orthorhombic Y-Cu-Al compound YCuAl2 in Cmcm / DFT (r2SCAN) / formation energy: -0.49 eV/atom
anti-PbCl2-type caesium sulfide / r2SCAN+rVV10 / volume: 39.0 Å³/atom; vs experiment: volume = 39.93 Å³/atom (diffraction)
Fe0.733Co0.267Ti2S4 in C2/m, random substitutional alloy / DFT (r2SCAN) (remark: One of its two starts of the spins gave no result, and may have been far lower, so its energies are only upper limits) / mixing energy: 0.9 meV/atom / interaction parameter: 0.031 eV per shared site / net spin moment: 0.27 μB/atom / density: 3.97 g/cm³ / volume above Vegard's law: 0.1 %
B2 GaCo / DFT-PBEsol / volume: 11.5 Å³/atom; vs experiment: volume = 11.98 Å³/atom (diffraction)
trigonal GeSiCSn in P3m1 / MS2 / density of states within about 0.2 eV of the Fermi level: 0.037 states/eV per atom
Fe8Co2SnSi in I4/mmm / PET-OMat-S (machine-learned potential) / lowest optical phonon at the zone centre (negative if imaginary): 116.2 cm⁻¹
monoclinic C6H15NO8 in P21, (001) slab, top layer H (out of CH), then H, N, half a plane of H, half a plane of H, H, C, C (out of CH) and H2O / r2SCAN+rVV10 / surface energy: 0.37 J/m2
tetragonal Y-In-Ag-Zn compound Y6InAgZn4 in I4/mmm / MACE-MPA-0 (machine-learned potential) / lowest optical phonon at the zone centre (negative if imaginary): 47.68 cm⁻¹
WRu2 in I41/amd, (001) surface, 17.6 Å film / DFT-PBEsol / work function: 5.00 eV
Sr2YAg5S6 in C2/m, S vacancy, site 4i at 0.16 0 0.11 / r2SCAN with HSE06 band edges / zero phonon line (electron capture at charge +2): 1.59 eV / relaxation energy (electron capture at charge +2): 1.33 eV
L21 AlCo2Mn, point defect Pb_Mn, Pb doping level: 12.5% / PBEsol+DMFT / largest lasting moment of a d shell in the paramagnet: 3.332 μB / largest instantaneous moment of a d shell: 3.537 μB
Pt2As in P63/mmc / DFT (r2SCAN) / states at Fermi level with spin-orbit coupling: 0.33 per eV per atom